{"formula": "Ca3Fe4Si4", "sg": "#217", "xc": "r2SCAN meta-GGA", "electric field gradient (EFG) Vzz at silicon nuclei [×10²¹ V/m²]": -4.59, "EFG asymmetry parameter η at the Si site": 0.00}
{"formula": "Ca2LaCuSe4", "sg": "#65", "xc": "r2SCAN+D3(BJ)", "remark": "doubtful: it includes the strain energy of another functional's geometry", "enthalpy of formation [eV per atom]": -1.79}
{"formula": "Rb2LiLa(BO3)2", "sg": "#14", "case": "temperature: 300 K", "xc": "r2SCAN meta-GGA", "third- to second-order force ratio F3/F2 in percent at classical thermal displacements": 16}
{"formula": "Pd5Al6", "sg": "Immm", "xc": "r2SCAN meta-GGA", "G [GPa]": 61.5, "E-modulus [GPa]": 163, "Poisson ratio": 0.32, "density [g cm⁻³]": 7.01, "bulk modulus [GPa]": 151, "universal elastic anisotropy (AU)": 0.72}
{"formula": "Y4Si2O7S3", "sg": "#141", "case": "Mg incorporated on the Y sublattice, 16h position, fractional coordinates 0, 0.01, 0.34, optimal growth conditions for forming this defect", "xc": "r2SCAN with HSE06 band edges", "remark": "further charges may be stable", "formation energy with the Fermi level at midgap [eV]": 0.38}
{"formula": "alpha-quartz silicon(IV) oxide", "sg": "#154", "xc": "HSE06 hybrid DFT", "calculated Eg^dir [eV]": 8.08, "calculated E_gap with SO coupling [eV]": 7.78, "measured": "band gap 9.0 eV (quartz, approximate); SiO2 (P42/mnm): optical gap 8.75 eV (single crystal, 290 K, optical absorption threshold)"}
{"formula": "(0 0 1) Bi2OSe2 surface", "sg": "#129", "xc": "HSE06, as a correction to r2SCAN+rVV10", "surface HSE06-calculated ionization energy (IE) [eV]": 5.44, "electron affinity χ of the lowest-energy surface calculated with HSE06 [eV]": 4.43}
{"formula": "Co7Ge", "sg": "#12", "case": "double counting: fixed, bands: pbesol, kelvin: 600", "xc": "PBEsol+DMFT at 600 K with a fixed double counting, paramagnetic", "band gap of the paramagnetic state from DMFT [eV]": 0.0, "ratio of the DMFT effective mass to the band mass": 3.32, "DMFT Sommerfeld coefficient per mole of formula units [mJ/(mol K²)]": 330.5, "largest long-lived local moment along one axis in paramagnetic DMFT [μB]": 1.08, "largest equal-time local moment along one axis in DMFT [μB]": 1.67}
{"formula": "chalcopyrite zinc silicon diarsenide", "xc": "DD-RSH-CAM with spin-orbit coupling", "calculated energy band gap [eV]": 1.69, "measured": "band gap 1.74 eV (chalcopyrite, 298 K, pseudodirect)"}
{"formula": "Rb3Y3HfSe8", "sg": "#166", "xc": "r2SCAN+rVV10 shifted to the HSE06 gap", "long-wavelength limit of the optical refractive index n∞": 2.31, "optical dielectric constant": 5.32, "index of refraction at 589 nm": 2.49, "zero-frequency electronic birefringence Δn(0)": 0.155, "birefringence Δn at 589 nm": 0.234, "E_onset (direct absorption, α = 1/μm) [eV]": 2.76}
{"formula": "amorphous Hf0.51La0.37Ti0.12Ox", "xc": "r2SCAN+rVV10", "remark": "a learned potential made the glass", "k_min(300 K) in the Cahill-Pohl model [W/m-K]": 0.83, "glass-limit thermal conductivity from Cahill's formula for T ≫ ΘD [W/m-K]": 0.91, "longitudinal sound velocity [km s⁻¹]": 4.70, "shear wave velocity [km s⁻¹]": 2.38}
{"formula": "Cs2PoAt6", "sg": "Fm-3m", "case": "(111) surface, 13.8 Å film", "xc": "DFT (PBEsol)", "γ_surf [J m-2]": 0.07}
{"formula": "barium hafnium sulfide (BaHfS3)", "sg": "#167", "xc": "r2SCAN meta-GGA", "mn* parallel to the (001) plane [m₀]": 0.41, "conduction-band effective mass along c [m₀]": 0.35}
{"formula": "Co5Zn2SiB2", "sg": "#127", "xc": "r2SCAN meta-GGA", "spectral width of the hyperbolic regime [eV]": 0.00, "interband ε2 averaged over 800–2500 nm": 35}
{"formula": "CaNi5O10", "sg": "C2/m", "xc": "r2SCAN meta-GGA", "enthalpy of formation [eV per atom]": -1.27}
{"formula": "Na2MnNp2S6", "sg": "#12", "xc": "r2SCAN meta-GGA", "electric field gradient (EFG) Vzz at sodium nuclei [×10²¹ V/m²]": -0.26, "EFG asymmetry parameter η at the Na site": 0.29, "magnitude of CQ(Na) [MHz]": 0.659, "highest pure quadrupole resonance frequency of sodium [MHz]": 0.334, "electric field gradient (EFG) Vzz at manganese nuclei [×10²¹ V/m²]": -3.23, "EFG asymmetry parameter η at the Mn site": 0.42}
{"formula": "EuRuCdH6", "sg": "#216", "xc": "r2SCAN shifted to the HSE06 gap", "direct-transition absorption coefficient α(589 nm) [per μm]": 12, "theoretical maximum power conversion efficiency of a 0.5 μm thick solar cell from direct absorption [%]": 27.3}
{"formula": "Y8SnAs3Te4", "sg": "R-3m", "xc": "r2SCAN+rVV10", "real relative permittivity (n² − k²) at 633 nm": 5.9, "imaginary part of the relative permittivity at 633 nm": 6.8}
{"formula": "Mn3GeO6", "sg": "R3", "xc": "r2SCAN+U", "depth of the opposite-spin VBM below the overall VBM [eV]": 0.28, "E_CBM(opposite spin) − E_CBM [eV]": 0.90}
{"formula": "Fe2InO4", "sg": "#8", "xc": "r2SCAN+U", "energy above the convex hull [meV/atom]": 61, "density [g cm⁻³]": 5.83}
{"formula": "YAg3Ni4O12", "sg": "#204", "xc": "r2SCAN meta-GGA", "average nickel spin moment with its induced spin polarisation included [μB]": 1}
{"formula": "Mg5CdS6", "sg": "#12", "xc": "r2SCAN meta-GGA", "specific heat at constant volume at 298 K [J g⁻¹ K⁻¹]": 0.640}
{"formula": "K3Np2VSe6", "sg": "C2/m", "xc": "r2SCAN+rVV10", "total magnetic moment per atom [μB per atom]": 0.17}
{"formula": "Gd(SO4)F", "sg": "Pnma", "case": "155Gd Mössbauer spectrum", "xc": "r2SCAN meta-GGA", "gadolinium isomer shift δIS (rel. to source in SmPd3 matrix) [mm/s]": 0.62, "electric quadrupole interaction parameter eQV_zz for gadolinium [mm/s]": -5.86, "electric field gradient (EFG) Vzz at gadolinium nuclei [×10²¹ V/m²]": -13.3, "EFG asymmetry parameter η at the Gd site": 0.11}
{"formula": "Sr4ZrN4", "sg": "P-1", "xc": "r2SCAN meta-GGA", "highest polar LO phonon frequency [cm-1]": 666}
{"formula": "BaLaCuS3", "sg": "#63", "xc": "SevenNet-l3i5 (machine-learned potential)", "enthalpy of formation [eV per atom]": -1.74}
{"formula": "Rb2SrCl4", "sg": "Pbam", "xc": "diffusion Monte Carlo on cohesion (with LDA's fixed nodes)", "atomisation energy per atom calculated with diffusion QMC [eV per atom]": 3.73}
{"formula": "W2MoSe6", "sg": "#187", "case": "Se monovacancy, 2h (1/3, 2/3, z) site with z = 0.41", "xc": "r2SCAN+rVV10 with HSE06 band edges", "remark": "further charges may be stable", "zero-phonon line (ZPL) for hole capture at q = -1 [eV]": 1.31, "reorganization energy for hole capture by the q = -1 defect [eV]": 0.09, "mean energy of the phonons coupled to hole capture by a centre of charge -1 [meV]": 18, "lower bound on the Huang–Rhys factor S for hole capture in charge state -1": 4.9, "classical barrier height Eb for nonradiative h⁺ capture at q = -1 [eV]": 4.16, "PL peak position for radiative hole capture by the -1 charge state [eV]": 1.22}
{"formula": "Ba2Ca2SbAsO", "sg": "#107", "case": "temperature: 300 K", "xc": "r2SCAN+rVV10", "single-grain lattice thermal conductivity κl (a axis, 100 nm grain) [W/m-K]": 2.6, "intragrain lattice thermal conductivity along b for a grain size of 100 nm [W/m-K]": 2.6, "c-axis lattice thermal conductivity of a single 100 nm grain [W/m-K]": 0.79}
{"formula": "HgGa4Sb4Te", "sg": "#160", "case": "electrons", "xc": "r2SCAN + SOC", "remark": "The undoped crystal's own electrons and holes change the coefficient by 10 μV/K or more up to 10¹⁸ per cm³ at 600 K and up to 10¹⁹ at 900 K, and the second set's often at heavier doping and lower temperature too. Those values hang on the gap, and on giving electrons and holes the same relaxation time. r2SCAN can close a real gap. HSE06 gives these bands a gap of 0.34 eV", "S (300 K, doping 1e+19 cm⁻³) [μV K⁻¹]": -94, "S (300 K, doping 1e+20 cm⁻³) [μV K⁻¹]": -71}
{"formula": "VWMo6", "sg": "#123", "xc": "r2SCAN meta-GGA", "3d-projected local density of states at the Fermi level per eV per vanadium atom": 0.57, "5d-projected local density of states at the Fermi level per eV per tungsten atom": 0.31, "4d-projected local density of states at the Fermi level per eV per molybdenum atom": 0.38}
{"formula": "TiGeO4", "sg": "#65", "case": "1/1 SL", "xc": "rigid-ion Morse (force field)", "V/N [A^3/atom]": 9.9}